crystal  space group  case  method  remark  result  experimental value
Cs2ReO2Cl4  I4/mmm  -  r2SCAN+rVV10  -  electron mass (in the ab plane) 9.7 m_e  -
CrHf2O6  P-1  temperature: 300, mass of: Hf, mass: 91.2  Boltzmann equation in r2SCAN+U, with Hf's mass set to 91.2  -  mean width of the phonons, as a share of their frequency, at 300 K by the Boltzmann equation in r2SCAN+U, with one element's mass changed 1.88 %; share of the lattice thermal conductivity that is tunnelling between modes at 300 K by the Boltzmann equation in r2SCAN+U, with one element's mass changed 3.83 %; share of the heat-carrying phonons' scattering that is by four-phonon collisions at 300 K by the Boltzmann equation in r2SCAN+U, with one element's mass changed 2.3 %; free path beyond which half of the heat is carried at 300 K by the Boltzmann equation in r2SCAN+U, with one element's mass changed 30.2 nm  -
CuBr2·4H2O  P2_1/c  -  r2SCAN+rVV10  -  bulk modulus 22 GPa  -
(100)-oriented Sc2IrPt surface  P4/mmm  top layer IrPt, then 2 Sc and, on the other side, top layer 2 Sc, then IrPt  r²SCAN  -  mean surface energy 2.25 J/m²; mean tensile surface stress averaged over directions 1.2 N/m  -
ScW4Mo5  P4/mmm  -  r²SCAN  -  theoretical band gap 0.00 eV  -
glassy Sn0.4In0.28Al0.25Ga0.07O1.7  -  -  r2SCAN+rVV10  a learned potential made the glass  Cahill-Pohl minimum thermal conductivity at 300 K 1.0 W/(m K); Cahill-Pohl minimum thermal conductivity at high temperature 1.2 W/(m K); longitudinal speed of sound 5.67 km/s; transverse speed of sound 2.94 km/s  -
Sc4AsSe4  I4/m  -  r²SCAN  -  reflectance (450 nm) 31 %; reflectance (550 nm) 35 %; reflectance (633 nm) 30 %; reflectance (650 nm) 31 %  -
SmBr3 (samarium(III) bromide)  Cmcm  (021)-oriented surface, top layer Br, then Sm  r2SCAN+rVV10  -  outer atoms move out from slab middle (Br) -0.03 Å  -
Ge5Si  I-4m2  -  GFN1-xTB (tight binding)  -  volume 23.9 Å³ per atom  -
vertical MoSeS/W0.5Mo0.5S2 heterostructure of monolayers  -  -  r2SCAN+rVV10 with HSE06 band edges  -  electron barrier from the lower sheet into the upper -0.345 eV  -
Zr3Ag2Zn2  I4/mmm  neutral Zn vacancy, Zn-rich  r²SCAN  -  formation energy 1.68 eV  -
GeSiC2  R3m  -  SCAN  -  theoretical smallest direct gap 2.429 eV  -
IrZn4C3  P-1  -  r²SCAN  -  volume 12.9 Å³ per atom  -
Au4In4Bi3Sb  Cm  neutral In self-interstitial (In_{i}), 36 atoms per supercell, pure elements as reference  PET-OMat-S (machine-learned potential)  -  formation energy 0.78 eV  -
BaSnP2  I-42d  -  r2SCAN+rVV10  -  volume 28.7 Å³ per atom  -
orthorhombic ZnSiN2  Pna21  Ni substituting for Si, 1 in 8  HSE  -  theoretical widest gap near the Fermi level 1.804 eV; theoretical gap between filled and empty levels 0.801 eV; net spin moment of the cell 2 μB; largest spin moment on one atom 1.506 μB  -
Y2Rh5Zn5  Pmmm  -  r²SCAN  -  colour CIELAB (L*) 83; colour CIELAB (a*) -1; colour CIELAB (b*) 5; colour CIELAB (C*) 5  -
monoclinic germanium phosphide  C2/m  -  AM05  it relaxed far from the starting structure  formation energy -0.02 eV per atom  formation enthalpy = -24.37 kJ/mol (298 K, dissociation pressure)
Ga3AlP2N2  Cmm2  -  r²SCAN  without LO-TO splitting  highest zone-center phonon frequency 559 cm⁻¹  -
KIn3Br4  P2/c  -  r2SCAN+rVV10  -  nearest neighbours (In–Br) 2.93 Å; nearest neighbours (K–Br) 3.22 Å  -
ErTmW2N6  C2/c  -  r²SCAN  4f levels left out  theoretical band gap 2.64 eV  -
MgZr8  I4/mmm  -  r²SCAN  -  unscreened plasma energy of free electrons 2.69 eV; least unscreened plasma energy over polarisations 2.42 eV; lowest plasmon 15.97 eV; plasmonic quality −ε1/ε2 at 633 nm 0.24; sunlight absorbed by an opaque piece 36 %; daylight through a 10 nm film 22 %  -
MnAg3Au2  C2/m  -  r²SCAN  -  formation energy -0.11 eV per atom  -
Ca6Ag2AuN  P2_1/c  -  r²SCAN  -  resistivity times mean free path along worst axis 79.1 ×10⁻¹⁶ Ω m²  -